Calculated properties

Measurements on GaInO3 (P63/mmc) find a volume of 11.42 Å³/atom (diffraction). Within RPBE, hexagonal GaInO<sub>3</sub> [P6<sub>3</sub>/mmc] is found to have a volume of 12.3 Å3/atom. Within DFT (r2SCAN), InRh<sub>3</sub>Zn<sub>2</sub> [P4/mmm] is found to have a volume of 14.3 Å3/atom. Within PET-OMat-S (machine-learned potential), Al<sub>6</sub>Ba<sub>2</sub>InMg [C222] is found to have a volume of 25.3 Å3/atom. In experiments on Cl16Ti7 (Pnnm), the volume is 21.57 Å³/atom (diffraction). Within r2SCAN+U, Cl<sub>16</sub>Ti<sub>7</sub> [P2<sub>1</sub>/c] is found to have a volume of 24.3 Å3/atom. Cu<sub>2</sub>ScSe<sub>3</sub> [C2/m] was studied in DFT (r2SCAN), where its volume equals 21.0 Å3/atom. MgHgS2 [P3m1] was studied in WC, where its volume equals 24.4 Å3/atom. Experiment gives TaF5 (C2/m) a volume of 14.23 Å³/atom (diffraction). Within r2SCAN+rVV10, tantalum pentafluoride [Cc] is found to have a volume of 13.1 Å3/atom. Ag<sub>2</sub>AsS<sub>3</sub> [Imm2] (-1.5% equibiaxial strain in (100)) was studied in DFT-PBEsol, where its volume equals 21.1 Å3/atom. AlBGa<sub>2</sub>P<sub>4</sub> [Amm2] (under uniaxial strain of -3% in the [010] direction) was studied in DFT (LDA), where its volume equals 17.5 Å3/atom. MoZn<sub>3</sub> [P6<sub>3</sub>/mmc] was studied in DFT (r2SCAN), where its volume equals 14.0 Å3/atom. AcCsSeTe [R3m] (under uniaxial strain of -2.4% in the [0001] direction) was studied in DFT-PBEsol, where its volume equals 40.3 Å3/atom. Au<sub>2</sub>Se<sub>4</sub>SiZn [Pmn2<sub>1</sub>] was studied in PET-OMat-S+D3(BJ) (machine-learned potential), where its volume equals 23.4 Å3/atom.